Laboratory data

compound, source, unit cell volume [Å³]
"BaFe2Se4 (I4/m, Z = 2, 295 K, powder X-ray diffraction)", experimental, 353
"La(FeP)2 (I4/mmm, Z = 2, 295 K)", experimental, 162
"Mg2Pb (antifluorite, Fm-3m, 12 atoms per cell)", experimental, 321
"NiAl2O4 (Fd-3m, 56 atoms per cell, powder XRD)", experimental, 522
"C8N8O5 (P212121, 84 atoms per cell, 293 K, diffraction)", experimental, 1180
"ThRh2 (P63/mmc, 6 atoms per cell, diffraction)", experimental, 108
"BaB12H12O6 (Cmcm, 124 atoms per cell, diffraction)", experimental, 1530
"PbO2 (P42/mnm, 6 atoms per cell, powder)", experimental, 83